scandium rhodium copper silicide (ScRhCuSi$_2$) (space group F222) | r2SCAN+SOC | atomic volume: 15 Å³ per atom
KPu2F11 (space group Ibam) | r2SCAN+U | atomic volume: 20 Å³ per atom
Hf-Zn-Al compound HfZnAl (space group P$\bar{6}$m2) | r²SCAN | atomic volume: 17 Å³ per atom
Hf3TeSe (space group Cmcm) | SCAN+rVV10 | atomic volume: 23 Å³ per atom
BeMg$_3$S$_2$SeTe (space group Cm), [010] axis strained uniaxially by -1.6% | r²SCAN | atomic volume: 24 Å³ per atom
Zr-Cr-Co compound ZrCrCo$_4$ (space group F$\bar{4}$3m) | r²SCAN | atomic volume: 13 Å³ per atom
BaZrS3 (space group P63/mmc) | r2SCAN+rVV10 | atomic volume: 25 Å³ per atom
NO$_2$Ti$_3$ (space group P$\bar{3}$m1) | r²SCAN | atomic volume: 10 Å³ per atom
Ge$_2$N$_2$O (space group Cmc2$_1$) | r²SCAN | atomic volume: 13 Å³ per atom [expt.: volume = 13.68 Å³/atom (diffraction)]
Mn2Fe3Si (space group P63/mmc) | r²SCAN | atomic volume: 13 Å³ per atom
ordered ZrSb$_{0.5}$P$_{0.5}$ (space group P6$_3$/mmc) | PET-OMAD-S (machine-learned potential) | atomic volume: 21 Å³ per atom
Y7Al (space group Fm-3m) | r²SCAN | atomic volume: 31 Å³ per atom
lanthanum scandium germanide (La$_2$ScGe$_2$) (space group Immm) | HSE06 | atomic volume: 26 Å³ per atom
calcium scandium gold germanide (CaScAu$_2$Ge$_2$) (space group P$\bar{3}$m1) | MACE-MPA-0 (machine-learned potential) | atomic volume: 20 Å³ per atom
CoIr$_2$Ni$_3$Pd$_2$Si$_4$ (space group Amm2) | PBEsol | atomic volume: 12 Å³ per atom
Li3La3PbSn2 (space group P-62m) | r²SCAN | atomic volume: 28 Å³ per atom
MgHf2Zr (space group P4mm) | r²SCAN | atomic volume: 23 Å³ per atom
Ir-Cu-Al compound IrCuAl$_6$ (space group P4/mmm) | PBEsol | atomic volume: 14 Å³ per atom
tungsten aluminum carbide (W$_2$AlC) (space group P6$_3$/mmc) | HSE06 | atomic volume: 13 Å³ per atom
CaNb2O6 (space group C2/m), -1% biaxial strain in the (001) plane | HSE06 | atomic volume: 14 Å³ per atom [expt.: unstrained CaNb2O6 (Pbcn): volume = 12.41 Å³/atom (diffraction)]
Sc3AsP (space group Pmmn) | r²SCAN | atomic volume: 20 Å³ per atom
Pd6CuTe (space group C2/m) | r²SCAN | atomic volume: 15 Å³ per atom
barium lead silver oxide (BaPb$_2$Ag$_3$O$_6$) (space group C2/m) | r²SCAN | atomic volume: 16 Å³ per atom
V-Mo compound V$_5$Mo (space group P$\bar{3}$m1), (0001) in-plane biaxial strain of +1.2% | HISS (remark: doubtful: it relaxed to a cell whose proportions differ from the given one's by over 8%) | atomic volume: 13 Å³ per atom